First-principles data

AlWRuC (P6̄m2, #187) | PET-MAD-S 1.6 (machine-learned potential) (remark: without LO-TO splitting) | highest phonon wavenumber at q = 0 (without LO–TO splitting): 654 cm⁻¹
rhombohedral tetraaluminium tricarbide, at p = 15 GPa | PET-OMAD-S (machine-learned potential) (remark: without LO-TO splitting) | highest phonon wavenumber at q = 0 (without LO–TO splitting): 927 cm⁻¹ [expt.: Al4C3 (R-3m): highest zone-centre phonon 864 cm⁻¹ (the highest of six Raman-active modes, at room temperature, by Raman spectroscopy, on a powder)]
half-Heusler TiNiGe (F-43m), at 6 GPa | PBEsol (remark: without LO-TO splitting) | highest phonon wavenumber at q = 0 (without LO–TO splitting): 306 cm⁻¹
Li₃NbOCl₅ (Cmmm, #65) | r2SCAN+rVV10 (remark: without LO-TO splitting) | highest phonon wavenumber at q = 0 (without LO–TO splitting): 414 cm⁻¹
PtCuAl₂ (P3m1, #156) | r2SCAN (remark: without LO-TO splitting) | highest phonon wavenumber at q = 0 (without LO–TO splitting): 375 cm⁻¹
PbBrCl (P4/nmm) | r2SCAN+rVV10 (remark: without LO-TO splitting) | highest phonon wavenumber at q = 0 (without LO–TO splitting): 178 cm⁻¹
rhombohedral Bi (R-3m), at 1 GPa | PET-OMAD-S (machine-learned potential) (remark: without LO-TO splitting) | highest phonon wavenumber at q = 0 (without LO–TO splitting): 88 cm⁻¹ [expt.: Bi (A7, R-3m) at ambient pressure: highest zone-centre phonon 2.9 THz, or 96.7 cm⁻¹ (A1g mode, pump-probe coherent phonon)]
AlBAs₂ (R3m, #160), at p = 20 GPa | PBEsol (remark: without LO-TO splitting) | highest phonon wavenumber at q = 0 (without LO–TO splitting): 706 cm⁻¹
KSCN (potassium sulfocyanate) (Pbcm, #57) | r2SCAN (remark: without LO-TO splitting) | highest phonon wavenumber at q = 0 (without LO–TO splitting): 2084 cm⁻¹
SnSi7C8 (R3m) | PET-OMAD-S (machine-learned potential) (remark: without LO-TO splitting) | highest phonon wavenumber at q = 0 (without LO–TO splitting): 902 cm⁻¹
TlAgZrTe₃ (Cmc2₁, #36) | r2SCAN (remark: without LO-TO splitting) | highest phonon wavenumber at q = 0 (without LO–TO splitting): 193 cm⁻¹
AgSbP2Se6 (P21) | r2SCAN (remark: without LO-TO splitting) | highest phonon wavenumber at q = 0 (without LO–TO splitting): 478 cm⁻¹
ordered Ga₀.₂₅Al₀.₇₅As (R3m, #160) | PET-OMAD-S (machine-learned potential) (remark: without LO-TO splitting) | highest phonon wavenumber at q = 0 (without LO–TO splitting): 372 cm⁻¹
half-Heusler YNiSb, at p = 3 GPa | PBEsol (remark: without LO-TO splitting) | highest phonon wavenumber at q = 0 (without LO–TO splitting): 213 cm⁻¹
rocksalt hafnium(III) nitride, +1.6% strain along [110], no Poisson relaxation | PET-OMat-S (machine-learned potential) (remark: without LO-TO splitting) | highest phonon wavenumber at q = 0 (without LO–TO splitting): 473 cm⁻¹
LaVBN (P4/nmm, #129) | r2SCAN (remark: doubtful; without LO-TO splitting) | highest phonon wavenumber at q = 0 (without LO–TO splitting): 1021 cm⁻¹